DFT results

Q: What does PET-OMAD-S (machine-learned potential) give for MgHg2Te3 (P3m1) (remark: without LO-TO splitting)?
A: The highest-frequency Γ mode without LO–TO splitting is 242 cm-1.

Q: What does PET-MAD-S 1.6 (machine-learned potential) give for Al4AsBi3 (P-4m2) (remark: without LO-TO splitting)?
A: The highest-frequency Γ mode without LO–TO splitting is 332 cm-1.

Task: estimate the MEAM (force field) result for rock-salt NbC (Fm-3m) (+2.4% uniaxial strain along [110], other dimensions held) (remark: without LO-TO splitting).
Answer: highest-frequency Γ mode without LO–TO splitting 538 cm-1
When unstrained NbC (Fm-3m) is measured, the zone-centre TO phonon is 17 THz (zone-centre optical mode, TO and LO not distinguished).

Task: estimate the HSE06 result for SrBiO2Cl (Cmcm) (remark: without LO-TO splitting).
Answer: highest-frequency Γ mode without LO–TO splitting 585 cm-1

Task: estimate the PBEsol result for BeTe (F-43m) (remark: without LO-TO splitting).
Answer: highest-frequency Γ mode without LO–TO splitting 473 cm-1
In experiments on BeTe (F-43m), the highest zone-centre phonon is 461 cm⁻¹ (film, Raman scattering).

Task: estimate the PBEsol result for B3 AlAs (ε_[001] = +1.6%, uniaxial) (remark: without LO-TO splitting).
Answer: highest-frequency Γ mode without LO–TO splitting 353 cm-1
Measurements on unstrained AlAs (zinc blende, F-43m) find a highest zone-centre phonon of 363 cm⁻¹ (Raman).

Task: estimate the r2SCAN+rVV10 result for LuKS2 (R-3m) (remark: without LO-TO splitting).
Answer: highest-frequency Γ mode without LO–TO splitting 290 cm-1
Measurements on LuKS2 (R-3m) find a highest zone-centre phonon of 287 cm⁻¹ (single crystal, 300 K, Raman).

Q: What does r2SCAN+rVV10 give for Y5As2O10N3 (C2/m) (remark: without LO-TO splitting)?
A: The highest-frequency Γ mode without LO–TO splitting is 2219 cm-1.

Q: What does PBEsol give for CdAs2 (I4122) ((001) in-plane biaxial strain of -1.6%) (remark: without LO-TO splitting)?
A: The highest-frequency Γ mode without LO–TO splitting is 255 cm-1.

Task: estimate the r2SCAN result for Ti2TlRbO5 (Cm) (remark: without LO-TO splitting).
Answer: highest-frequency Γ mode without LO–TO splitting 861 cm-1

Task: estimate the PBE+D3(BJ) result for BN (F-43m) ((001) in-plane biaxial strain of -4.5%, no out-of-plane cell relaxation) (remark: without LO-TO splitting).
Answer: highest-frequency Γ mode without LO–TO splitting 1170 cm-1
In the lab, unstrained BN (zinc blende (cubic), F-43m) shows a highest zone-centre phonon of 1056 cm⁻¹ (Raman scattering).

Q: What does PET-OMAD-S (machine-learned potential) give for MgAgP (F-43m) (remark: without LO-TO splitting)?
A: The highest-frequency Γ mode without LO–TO splitting is 221 cm-1.

Q: What does PBEsol give for L21 GaNi2Hf (remark: without LO-TO splitting)?
A: The highest-frequency Γ mode without LO–TO splitting is 197 cm-1.

Q: What does PBEsol give for MgO (Fm-3m) ((001) in-plane biaxial strain of +2.4%) (remark: without LO-TO splitting)?
A: The highest-frequency Γ mode without LO–TO splitting is 438 cm-1.
Experimentally, unstrained MgO (rocksalt, Fm-3m) has a highest zone-centre phonon of 396 cm⁻¹ (single crystal, 300 K, infrared spectroscopic ellipsometry).

Task: estimate the PBEsol result for Ag2InGa (P4/mmm) (remark: without LO-TO splitting).
Answer: highest-frequency Γ mode without LO–TO splitting 153 cm-1

Q: What does PBEsol give for rock-salt TiN (Fm-3m) ([110] axis strained by -3.6%, remaining dimensions unchanged) (remark: without LO-TO splitting)?
A: The highest-frequency Γ mode without LO–TO splitting is 598 cm-1.